Simulation summary

HSE gives TaIr2Ga (P4/mmm) a theoretical bandgap of 0.00 eV.
GW (G0W0 from r²SCAN) gives BaHfSi3O9 (P-6c2) a theoretical bandgap of 7.65 eV.
GW (G0W0 from r²SCAN) gives Sr$_{2}$PO$_{3}$N (Pnma) a theoretical bandgap of 6.25 eV.
HSE predicts that Ag$_{2}$AuAsS$_{4}$ (I$\bar{4}$) has a theoretical bandgap of 0.91 eV.
r²SCAN gives Y$_{2}$Ru$_{5}$GeSi$_{2}$ (P4/mbm) a theoretical bandgap of 0.00 eV.
evGW@r²SCAN gives Hg$_{2}$Mg$_{4}$SeTe$_{5}$ (P3m1) (under uniaxial strain of -1.6% in the [11$\bar{2}$0] direction) a theoretical bandgap of 0.81 eV.
rSCAN predicts that Li$_{3}$SbO$_{4}$ (P2/c) has a theoretical bandgap of 4.10 eV.
G0W0 from PBE gives cubic perovskite CsCaCl3 (Pm-3m) (on the r2SCAN+rVV10 structure) a theoretical bandgap of 8.18 eV.
HSE gives a disordered solid solution of CuAlTe$_{0.5}$S$_{1.5}$ (I$\bar{4}$2d) a theoretical bandgap of 2.34 eV.
HSE gives hexagonal perovskite barium nickelate (biaxially strained by +1% in the (0001) plane) a theoretical bandgap of 3.24 eV.
r²SCAN gives SrIn2S4 (I422) a theoretical bandgap of 2.76 eV.
PBEsol+D3(BJ) predicts that CaBiO$_{2}$Cl (P2$_{1}$/m) has a theoretical bandgap of 3.41 eV.
HSE gives β-HfMo2O8 (C2/c) (+1% biaxial strain in the (001) plane) a theoretical bandgap of 4.42 eV.
HISS+SOC gives rhombohedral Sb2Te3 (R-3m) (+3.6% shear strain between [1-100] and [11-20]) (remark: doubtful: the gap is so narrow that the bands may be crossed or inverted) a theoretical bandgap of 0.05 eV. Measurements on unstrained Sb2Te3 (R-3m) find a band gap of 0.3 eV (300 K).
DD-PBE0 gives M'-YTaO$_{4}$ (P2/c) (-0.5% biaxial strain parallel to (010)) a theoretical bandgap of 6.26 eV. In the lab, unstrained YTaO4 (P2/c) shows a band gap of 5.1 eV (powder, absorption edge and luminescence excitation).
HSE predicts that Sr$_{2}$ScZrO$_{6}$ (C2/m) has a theoretical bandgap of 0.00 eV.
HSE gives CaCu$_{2}$O$_{4}$ (I4$_{1}$/a) a theoretical bandgap of 2.27 eV.
GGA-PBEsol predicts that Ga$_{3}$Al$_{2}$N$_{2}$As$_{3}$ (R3m) has a theoretical bandgap of 0.00 eV.
DD-PBE0 gives InAl$_{2}$BN$_{4}$ (P$\bar{4}$2m) (under uniaxial strain of +3.6% in the [001] direction) a theoretical bandgap of 3.46 eV.
r²SCAN predicts that Sc$_{3}$Mn$_{2}$Ga$_{6}$ (Pnma) has a theoretical bandgap of 0.00 eV.
r²SCAN predicts that Ba$_{3}$Bi$_{4}$O$_{12}$ (Im$\bar{3}$m) has a theoretical bandgap of 0.00 eV.
HSE predicts that C40 CrSi2 (P6222) (+4.5% uniaxial strain along [11-20], other dimensions held) has a theoretical bandgap of 1.31 eV. Experimentally, unstrained CrSi2 (C40 hexagonal, P6222) has a band gap of 0.35 eV (indirect).
PBE0-1/3 gives AgCuCdGeSe4 (I-4) a theoretical bandgap of 2.12 eV.
TASK predicts that LiCN (110) (Pnma) (10.1 Å thick film) has a theoretical bandgap of 6.75 eV.
HSE predicts that BaSrVF$_{6}$ (P$\bar{3}$1c) has a theoretical bandgap of 3.05 eV.
HSE06+D3 predicts that CS$_{14}$ (R$\bar{3}$m) (under 1 GPa pressure) has a theoretical bandgap of 3.53 eV.
GW (G0W0 from r²SCAN) predicts that MgZnO$_{2}$ (P3m1) has a theoretical bandgap of 4.30 eV. In experiments on Mg0.5Zn0.5O (alloy), the band gap is 4.5 eV (film).
r²SCAN predicts that Nb3Mo5 (Im-3m) has a theoretical bandgap of 0.00 eV.
r²SCAN+SOC predicts that SrCa$_{2}$Zn$_{2}$Ga$_{2}$ (11$\bar{2}$0) (R$\bar{3}$m) (11.2 Å thick film) has a theoretical bandgap of 0.00 eV.
HSE gives Co$_{4}$PdPt (Cm) (lattice parameters set to Co$_{4}$PdNi values) a theoretical bandgap of 0.00 eV.
HSE gives Al$_{2}$AsP (I$\bar{4}$2d) a theoretical bandgap of 2.15 eV.
HSE predicts that V$_{4}$SiSe$_{4}$ (Pbam) has a theoretical bandgap of 0.00 eV.